Computed values

HSE run on MgGeN2 [I-42d] finished: calculated direct gap E_g^dir = 3.96 eV, calculated E_g (with SOC) = 3.96 eV [expt.: MgGeN2 (Pna21): band gap = 4.28 eV (film, optical transmittance)]